{"compound": "LaAcNi2O6", "space_group": "R32", "system": "double counting: fixed, kelvin: 600", "method": "PBEsol+DMFT at 600 K with a fixed double counting", "magnetic ions' share of the states at the poorer edge of the gap by DMFT, taken as 0 if there is no gap or a wide band sets it [%]": 0.0}
{"compound": "zinc-blende ZnSe", "space_group": "F-43m", "method": "PBE+SOC", "hole mass (harmonic mean over directions) [m_e]": 0.198, "measured": "hole mass = 0.6 m_e (zincblende, 300 K)"}
{"compound": "CsCaCl3 (caesium calcium chloride)", "space_group": "R-3c", "method": "r²SCAN+rVV10", "formation energy [eV/atom]": -2.69}
{"compound": "Rb2TlAlF6", "space_group": "Fm-3m", "method": "r²SCAN0", "volume [Å³/atom]": 17.3}
{"compound": "RbTiF5", "space_group": "C2/m", "method": "r²SCAN", "formation energy [eV/atom]": -3.56}
{"compound": "NbTa2CN2", "space_group": "P-6m2", "method": "r²SCAN", "bulk modulus [GPa]": 328}
{"compound": "Hg6(PF6)Te4F3", "space_group": "I4/m", "method": "r²SCAN with independent particles and HSE06's gap", "electronic permittivity by independent particles": 5.10, "Abbe number": 9.4, "spread of the onset of absorption between polarisations [eV]": 0.36, "limiting solar efficiency of a film 500 nm thick [%]": 1.8, "absorption coefficient at 589 nm [per μm]": 0.00}
{"compound": "Sr2MnOsO6", "space_group": "I-4", "method": "r²SCAN", "density [g/cm³]": 7.17, "energy above competing phases [meV/atom]": 6, "cohesive energy [eV/atom]": 5.51, "states at Fermi level [per eV per atom]": 0.10}
{"compound": "Zr3Al2C4", "space_group": "R-3m", "method": "r²SCAN+rVV10", "computed band gap [eV]": 0.00}
{"compound": "AgAl", "space_group": "P63/mmc", "method": "LDA", "volume [Å³/atom]": 15.8, "measured": "AgAl (R-3m): volume = 17.18 Å³/atom (diffraction)"}
{"compound": "MnAgAs", "space_group": "P4/nmm", "method": "r²SCAN+rVV10", "density [g/cm³]": 6.96, "energy above competing phases [meV/atom]": 101, "cohesive energy [eV/atom]": 3.44}
{"compound": "Ba2MgCdTe4", "space_group": "Pmc21", "method": "r²SCAN", "density [g/cm³]": 5.11, "energy above competing phases [meV/atom]": 42, "cohesive energy [eV/atom]": 3.42}
{"compound": "KLi3I4", "space_group": "Pm-3m", "method": "rSCAN", "hole mass (harmonic mean over directions) [m_e]": 0.761}
{"compound": "Cs2KPbF5", "space_group": "I4mm", "method": "r²SCAN", "magnetic moment [μB/atom]": 0.00}
{"compound": "LiErS2", "space_group": "P-3m1", "method": "rev-vdW-DF2", "formation energy [eV/atom]": -1.92}
{"compound": "Zr4CN3", "space_group": "R-3m", "method": "r²SCAN", "density [g/cm³]": 7.05, "energy above competing phases [meV/atom]": 14, "cohesive energy [eV/atom]": 7.32, "states at Fermi level [per eV per atom]": 0.29}
{"compound": "Li2PdGa", "space_group": "F-43m", "method": "GGA-PBEsol", "elastic constant C44 [GPa]": 57.52, "Poisson's ratio (Hill average)": 0.319}
{"compound": "NiAs-type PtSn", "system": "at 2 GPa", "method": "LDA", "lowest optical phonon at the zone centre (negative if imaginary) [cm⁻¹]": 82.45}
{"compound": "HfSn2O4", "space_group": "P42/mbc", "method": "r²SCAN", "volume [Å³/atom]": 17.2}
{"compound": "clinopyroxene CaMnGe2O6", "method": "r²SCAN", "density [g/cm³]": 4.51, "energy above competing phases [meV/atom]": -4, "cohesive energy [eV/atom]": 5.24}
{"compound": "trigonal tellurium", "system": "(0001) facet, 7.9 Å thick film", "method": "HSE06+D3(BJ)", "computed band gap [eV]": 0.00, "measured": "bulk Te (trigonal, P3121): band gap = 0.32 eV (quoted from earlier literature)"}
{"compound": "Tc4O11F6", "space_group": "P-1", "method": "r²SCAN+rVV10 with independent particles and HSE06's gap, at 589 nm", "birefringence at 589 nm, if that lies below the direct gap": 0.345, "refractive index at 589 nm, if that lies below the direct gap": 2.36}
{"compound": "WMoGe", "space_group": "R3m", "method": "PET-OMat-S (machine-learned potential)", "formation energy [eV/atom]": 0.25}
{"compound": "Tl2TiO3", "space_group": "Pnma", "method": "HSE06, on the structure from r²SCAN+rVV10, of the electrons alone, at long wavelengths", "refractive index in HSE06": 2.373, "birefringence in HSE06": 0.035}